First-principles data

Experimentally, Sm4GaSbS9 (Aea2) has a = 13.64, b = 13.983, c = 14.166 Å (293 K, diffraction, on the paper's own axes). We ran rev-vdW-DF2 on Sm4GaSbS9 (Aea2) and found that its unit cell dimension a is 13.664 Å, its unit-cell edge length b is 13.979 Å and its lattice parameter c is 14.206 Å.
We ran r2SCAN+rVV10 on 1T-Gd2CCl2 (P-3m1) (at a temperature of 600 K) and found that its 100 × F_cubic/F_harmonic at classical thermal displacements is 26, its percent 4-phonon contribution to τ⁻¹ of heat-carrying phonons is 11 and its percent of lattice heat conduction due to interband phonon tunneling is 5.